Computed values

1. Ti7PtAg4 (C2/m): PBEsol+DMFT γ_el 73.87 mJ/(mol K²)
2. YCoAl2 (Cmcm): PBEsol+DMFT γ_el 9.212 mJ/(mol K²)
3. Sc4AsTe4 (C2/m): r2SCAN+rVV10 energy above the convex hull 11 meV per atom, cohesive energy (E_coh) 4.81 eV/atom, DOS(E_F) 0.30 per eV per atom, Sommerfeld constant without mass enhancement 6.39 mJ/(mol K²), mass per unit volume 5.41 g/cm3, formation energy per atom including spin-orbit coupling -1.480 eV/atom
4. Ta4InSnC2 (P-6m2): r2SCAN energy above the convex hull 110 meV per atom, cohesive energy (E_coh) 7.00 eV/atom, DOS(E_F) 0.40 per eV per atom, Sommerfeld constant without mass enhancement 7.60 mJ/(mol K²), mass per unit volume 13.08 g/cm3, formation energy per atom including spin-orbit coupling -0.419 eV/atom
5. SrPtBi (Pnma): r2SCAN+rVV10 energy above the convex hull 0.0 meV per atom, cohesive energy (E_coh) 4.41 eV/atom, DOS(E_F) 0.48 per eV per atom, Sommerfeld constant without mass enhancement 3.42 mJ/(mol K²), mass per unit volume 10.63 g/cm3, formation energy per atom including spin-orbit coupling -0.810 eV/atom
6. TaNi (P4/nmm): PBEsol+DMFT γ_el 2.892 mJ/(mol K²)
7. Co6Al (R-3), at 1.5 GPa: PBEsol+DMFT γ_el 232.12 mJ/(mol K²)
8. WVC2 (Pmm2): PBEsol+DMFT γ_el 8.976 mJ/(mol K²)
9. tetragonal rutile tin(IV) oxide (SnO2): r2SCAN mean linear expansion coefficient α at 300 K 3.316 ppm/°C, heat-capacity-weighted average of the mode Grüneisen parameters at 300 K 0.805, C_p at 300 K 55.32 J/(mol K), S_298.15 51.69 J/(mol K); vs experiment: linear thermal expansion coefficient = 3.37 10⁻⁶/K (tetragonal, 298 to 773 K), Grüneisen parameter = 0.88, heat capacity = 52.59 J/(mol K) (298.15 K, evaluated compilation), standard entropy = 49.04 J/(mol K) (298.15 K)
10. La3Ru2Sn3 (C2/m): r2SCAN energy above the convex hull 21 meV per atom, cohesive energy (E_coh) 4.95 eV/atom, DOS(E_F) 0.59 per eV per atom, Sommerfeld constant without mass enhancement 11.12 mJ/(mol K²), mass per unit volume 7.76 g/cm3, formation energy per atom including spin-orbit coupling -0.679 eV/atom
11. L10 CoPt (P4/mmm), +1% uniaxial strain along [001]: PBEsol+DMFT γ_el 37.50 mJ/(mol K²)
12. ScNi4Au (F-43m): r2SCAN constant-volume heat capacity (Cv, 50 K) 37.2 J/(mol K), constant-volume heat capacity (Cv, 100 K) 89.4 J/(mol K), constant-volume heat capacity (Cv, 200 K) 129.0 J/(mol K), constant-volume heat capacity (Cv, 298 K) 139.8 J/(mol K), constant-volume heat capacity (Cv, 600 K) 147.0 J/(mol K), constant-volume heat capacity (Cv, 1000 K) 148.8 J/(mol K)
13. Ca2Pd6Sb3 (P-62m): r2SCAN energy above the convex hull 67 meV per atom, cohesive energy (E_coh) 3.99 eV/atom, DOS(E_F) 0.27 per eV per atom, Sommerfeld constant without mass enhancement 6.9 mJ/(mol K²), mass per unit volume 7.81 g/cm3, formation energy per atom including spin-orbit coupling -0.675 eV/atom
14. MoCo4Pt (F-43m): PBEsol+DMFT γ_el 51.876 mJ/(mol K²)
15. Mg5In2 (Ibam): r2SCAN energy above the convex hull 0.0 meV per atom, cohesive energy (E_coh) 2.03 eV/atom, DOS(E_F) 0.35 per eV per atom, Sommerfeld constant without mass enhancement 5.74 mJ/(mol K²), mass per unit volume 3.64 g/cm3
16. Ag5As (Cmmm): r2SCAN energy above the convex hull 62 meV per atom, cohesive energy (E_coh) 2.81 eV/atom, DOS(E_F) 0.27 per eV per atom, Sommerfeld constant without mass enhancement 3.78 mJ/(mol K²), mass per unit volume 9.69 g/cm3